Crystal; Symmetry; Method; Calculated band-gap energy [eV]; experiment
chalcopyrite CdSnAs2; #122; DFT-HSE06; 0.28; band gap 0.26 eV
ScInSnI6; #149; r2SCAN+rVV10; 1.76; -